Simulation summary

Al2S4Zn in I-4, #82; r²SCAN; mean Zn Bader volume 13.2 Å^3; mean Al Bader volume 5.2 Å^3; mean S Bader volume 30.6 Å^3
AgGaMgSe3 in Cm, #8, H interstitial (H(i)), optimal growth conditions for forming the defect; r²SCAN+rVV10 with HSE06 band edges; defect formation energy of the +1 charge state for E_F at the valence band edge 0.80 eV; defect formation energy of the -1 charge state for E_F at the valence band edge 2.70 eV
RuO(OH) in Pmn21, double counting: following, bands: pbesol, kelvin: 600; PBEsol+DMFT at 600 K, paramagnetic; calculated paramagnetic-phase band gap from dynamical mean-field theory 0.0 eV; ratio of the DMFT effective mass to the band mass 1.74; DMFT Sommerfeld coefficient per mole of formula units 18.8 mJ/(mol K²); largest long-time local moment (z component, paramagnetic DMFT) 0.52 μ_B; max. local √⟨m_z²⟩ (DMFT) 1.41 μ_B
NH4CsF2 in Pnma; r²SCAN; elastic modulus c44 10.1 GPa; elastic modulus c55 7.2 GPa; elastic modulus c66 7.3 GPa
AgCaIn4 in Cmcm, #63; r²SCAN; colour parameter L* 88; a* value 0.00; CIELAB yellow-blue coordinate b* 2; metric chroma C*_ab 2
AgAuSe3Te in P21/m, #11, Te-site vacancy (V(Te)), optimal growth conditions for forming the defect; r²SCAN+rVV10 with HSE06 band edges; defect formation energy of the -2 charge state for E_F at the valence band edge 2.46 eV; defect formation energy of the -3 charge state for E_F at the valence band edge 3.15 eV; defect formation energy of the -4 charge state for E_F at the valence band edge 3.89 eV
CuNiZn5 in P4/mmm, #123; r²SCAN; ε′(633 nm) -11; imaginary permittivity ε″ at 633 nm 8.7
In2BiTe in R-3m; r²SCAN+rVV10; ρ × λ 16.2 10⁻¹⁶ Ω m²; resistivity–mean free path product along the most favorable axis 15.5 10⁻¹⁶ Ω m²; worst-axis ρλ product 18.1 10⁻¹⁶ Ω m²; current spin polarization P (majority minus minority) 0.00 %
N4Ti2VZr in R-3m, #166, (11-20) surface plane, 6.0 Å slab; GGA-PBEsol; work function φ 3.21 eV
Ge2Y in Cmcm, #63, (111) surface plane; r²SCAN; surface energy γ 0.72 J m⁻²
GeHf in Fm-3m, #225; PBEsol with spin–orbit coupling; electron-phonon coupling strength 0.19; proportion of the total e-ph coupling strength λ carried by the three lowest-lying branches 67 %; T_c 0.00 K; anisotropic superconducting transition temperature 0.00 K; electronic heat capacity coefficient renormalised by electron-phonon coupling 1.0 mJ/(K² mol of formula units); electronic density of states N(E_F) for both spin directions 0.18 per eV per atom
ErNaO2 in C2/c, #15, Na antisite on the Er site (Na(Er)), crystallographic site 4e, x/a = 0, y/b = 0.31, z/c = 0.25; r²SCAN with HSE06 band edges (remark: further charges may be stable); zero-phonon line (ZPL) for electron capture at q = -1 4.27 eV; lattice reorganization energy λ (e⁻ capture, initial q = -1) 1.22 eV; average vibrational quantum for electron capture by a centre of charge -1 41 meV; lower bound on the Huang–Rhys factor S for electron capture in charge state -1 29.4; classical barrier for electron capture by multiphonon emission at a center of charge -1 1.91 eV; emission maximum assuming radiative electron capture by a center of charge -1 3.05 eV
sylvanite (AgAuTe4); vdW-DF3-opt2; E_form -0.06 eV atom⁻¹
MnGeO3 in P63/mmc; r²SCAN; ρ_calc 5.31 g/cm^3; energy above the lowest-energy combination of other phases 158 meV atom⁻¹; crystal binding energy relative to isolated atoms 4.86 eV atom⁻¹ [lab value: MnGeO3 (orthopyroxene (enstatite type), Pbca): density = 4.777 g/cm³ (X-ray lattice constants)]
Ga16NiSe16Sr7Te16 in P2, #3, (100) surface plane, spin-restricted; r²SCAN; surface energy γ 0.34 J m⁻²
BrClNb in P3m1, #156; HSE06+D3(BJ) (remark: doubtful: the cells may be in different spin or electronic states, so their differences needn't come from the stated change); lowest zone-center optical phonon frequency (negative if imaginary) 169.5 1/cm
Ba4O2Rh in Cmcm, #63; r²SCAN+rVV10; 5d-projected local density of states at the Fermi level per eV per barium atom 0.48; 4d-projected local density of states at the Fermi level per eV per rhodium atom 0.15; 2p-projected local density of states at the Fermi level per eV per oxygen atom 0.055
Cl6CoRbY in C2, #5; r²SCAN+U+rVV10; m*_h,b 6.3 m₀; hole effective mass at 4° from the a axis 8.3 m₀; m* of holes at 4° from the normal to (001) 24 m₀
crystalline NiW on amorphous HfO2 with 4.5 O/nm² between them; r²SCAN with HSE06 band edges (remark: a learned potential made the glass; doubtful); Φ_Bp 3.477 eV
LaPdSnGe in Cmcm; r²SCAN; colour parameter L* 75; a* value -1; CIELAB yellow-blue coordinate b* 1; metric chroma C*_ab 2
Fr2NiS4V in Fddd, #70; r²SCAN+rVV10; mean Ni spin magnetic moment including the spin polarization it induces 1 μ_B
LaFeN2 in I-42d; r²SCAN; compression modulus 117 GPa
Al8Mn5 in I-43m, #217; r²SCAN; shear elastic modulus 71.8 GPa; modulus of elasticity in tension 175 GPa; negative ratio of transverse to axial strain 0.22; ρ_calc 4.41 g/cm^3; modulus of hydrostatic compression 105 GPa; universal anisotropic index 0.01
C15H21Br3 in R3, #146; r²SCAN+rVV10; hole eff. mass (ab plane) 11 m₀; hole effective mass along c 9.1 m₀
trigonal Se; BLYP (remark: it relaxed far from the starting structure); volume per atom 118.7 Å^3/atom [lab value: volume = 26.10 Å³/atom (diffraction)]
Ga3Ge in Fm-3m, #225; r²SCAN; optical absorption per unit volume of a small spherical particle in water between 400 and 700 nm 1.7 μm²/μm³; optical absorption per unit volume of a small spherical particle in water between 700 and 1350 nm 0.76 μm²/μm³
Ca2IrIn8 in P4/mmm, (113) surface; r²SCAN; surface energy γ 0.74 J m⁻²
C49 HfSi2, (010)-plane biaxial strain: +1%; GGA-PBEsol; volume per atom 16.1 Å^3/atom [lab value: unstrained HfSi2 (Cmcm): volume = 16.23 Å³/atom (diffraction)]
NdOCl in P4/nmm, (103) surface, ending in Cl over NdO, from the bulk band edges; r²SCAN (remark: 4f levels left out); VBM depth below vacuum 6.59 eV
AlBaMgZn2 in I-4m2, #119; r²SCAN; volume per atom 23.9 Å^3/atom
Cl4SrTl2 in P4122, #91; r²SCAN+rVV10; d_NN(Sr–Cl) 2.85 Å; d_NN(Tl–Cl) 3.10 Å
amorphous ZrO2/crystalline NbWC2 interface; r²SCAN (remark: a learned potential made the glass); Φ_m,vac (separated metal slab) 3.856 eV; work of separation W_sep without relaxation 1.508 J m⁻²